Calculated properties

Task: estimate the hybrid DFT (HSE06) result for SrBiO3 (R-3).
Answer: calculated minimum direct energy gap 2.30 eV, calculated density 7.35 g/cc and energy relative to the most stable decomposition products 32 meV atom⁻¹

Task: estimate the hybrid DFT (HSE06) result for PbCs<sub>2</sub>F<sub>6</sub> (No. 164).
Answer: calculated minimum direct energy gap 5.80 eV

Q: What does hybrid DFT (HSE06) give for ordered Mg<sub>2</sub>Cd<sub>0.5</sub>Zn<sub>0.5</sub>N<sub>2</sub> (No. 123)?
A: The calculated minimum direct energy gap is 2.37 eV.

Task: estimate the hybrid DFT (HSE06) result for Cu<sub>2</sub>LiF<sub>6</sub> (No. 136).
Answer: calculated minimum direct energy gap 1.40 eV

Task: estimate the r2SCANh result for Cs2SiS3 (C2/m).
Answer: calculated minimum direct energy gap 4.08 eV, calculated density 3.21 g/cc and energy relative to the most stable decomposition products -46 meV atom⁻¹

Q: What does hybrid DFT (HSE06) give for PtCd<sub>2</sub>O<sub>4</sub> (No. 55)?
A: The calculated minimum direct energy gap is 2.13 eV, the calculated density is 9.43 g/cc and the energy relative to the most stable decomposition products is -7 meV atom⁻¹.

Task: estimate the hybrid DFT (HSE06) result for spinel CdLu<sub>2</sub>Se<sub>4</sub>.
Answer: calculated minimum direct energy gap 1.51 eV

Task: estimate the hybrid DFT (HSE06) result for cadmium hydroxide (No. 4).
Answer: calculated minimum direct energy gap 3.43 eV

Q: What does r2SCANh give for Pb<sub>2</sub>IClF<sub>2</sub> (No. 99)?
A: The calculated minimum direct energy gap is 3.61 eV, the calculated density is 7.19 g/cc and the energy relative to the most stable decomposition products is 14 meV atom⁻¹.

Q: What does hybrid DFT (HSE06) give for Sr<sub>2</sub>SiS<sub>4</sub> (No. 4)?
A: The calculated minimum direct energy gap is 4.14 eV.
When Sr2SiS4 (P21/m) is measured, the optical gap is 4.35 eV (roughly, the onset of absorption, at an unstated temperature, by diffuse reflectance, on a powder).

Q: What does DFT (PBE) give for rubidium perchlorate (No. 216)?
A: The calculated minimum direct energy gap is 5.19 eV.

Q: What does hybrid DFT (HSE06) give for SnBiBr<sub>2</sub> (No. 164)?
A: The calculated minimum direct energy gap is 0.36 eV.

Task: estimate the DFT (r2SCAN) result for AuCuK<sub>2</sub>Br<sub>6</sub> (No. 14).
Answer: calculated minimum direct energy gap 0.41 eV

Q: What does DFT (r2SCAN) give for niobium dioxide (No. 14)?
A: The calculated minimum direct energy gap is 0.81 eV.

Task: estimate the hybrid DFT (HSE06) result for Tm2GeI2 (R-3m) (remark: 4f levels left out).
Answer: calculated minimum direct energy gap 0.97 eV

Q: What does hybrid DFT (HSE06) give for HgPb<sub>2</sub>Br<sub>6</sub> (No. 148)?
A: The calculated minimum direct energy gap is 3.27 eV.

Task: estimate the hybrid DFT (HSE06) result for CeCdF6 (P42/m).
Answer: calculated minimum direct energy gap 4.49 eV

Task: estimate the hybrid DFT (HSE06) result for InScOCl<sub>2</sub> (No. 63).
Answer: calculated minimum direct energy gap 3.29 eV

Q: What does DFT (PBE) give for Ni<sub>4</sub>Ti<sub>3</sub>Sb<sub>4</sub> (No. 121)?
A: The calculated minimum direct energy gap is 0.90 eV.

Q: What does r2SCAN+U give for Ra2CrWO6 (I4/mmm)?
A: The calculated minimum direct energy gap is 1.71 eV.

Q: What does hybrid DFT (HSE06) give for AgCsF<sub>2</sub> (No. 152)?
A: The calculated minimum direct energy gap is 3.59 eV.

Q: What does r2SCAN+U give for Na2CoF4 (Pbam, no. 55)?
A: The calculated minimum direct energy gap is 3.92 eV.

Task: estimate the r2SCAN+U result for MnCoF<sub>6</sub> (No. 2).
Answer: calculated minimum direct energy gap 1.85 eV

Task: estimate the hybrid DFT (HSE06) result for CdZrB<sub>2</sub>O<sub>6</sub> (No. 148).
Answer: calculated minimum direct energy gap 6.10 eV

Task: estimate the hybrid DFT (HSE06) result for CsNH<sub>2</sub> (No. 11).
Answer: calculated minimum direct energy gap 3.43 eV

Q: What does hybrid DFT (HSE06) give for GaBa<sub>2</sub>SbO<sub>6</sub> (No. 225)?
A: The calculated minimum direct energy gap is 2.10 eV.

Q: What does hybrid DFT (HSE06) give for PtSrBr<sub>6</sub> (No. 166)?
A: The calculated minimum direct energy gap is 1.93 eV.

Task: estimate the hybrid DFT (HSE06) result for iodine monochloride (No. 14).
Answer: calculated minimum direct energy gap 2.86 eV

Q: What does hybrid DFT (HSE06) give for half-Heusler RuVSb?
A: The calculated minimum direct energy gap is 1.79 eV.

Task: estimate the DFT (r2SCAN) result for TiReO4 (C2/m, no. 12).
Answer: calculated minimum direct energy gap 0.70 eV

Task: estimate the hybrid DFT (HSE06) result for Zn<sub>4</sub>P<sub>2</sub>Se (No. 119).
Answer: calculated minimum direct energy gap 1.21 eV

Q: What does hybrid DFT (HSE06) give for Pb2WO5 (C2/m)?
A: The calculated minimum direct energy gap is 4.29 eV.
Experimentally, Pb2WO5 (C2/c) has a band gap of 3.4 eV (powder, UV/Vis reflectance edge).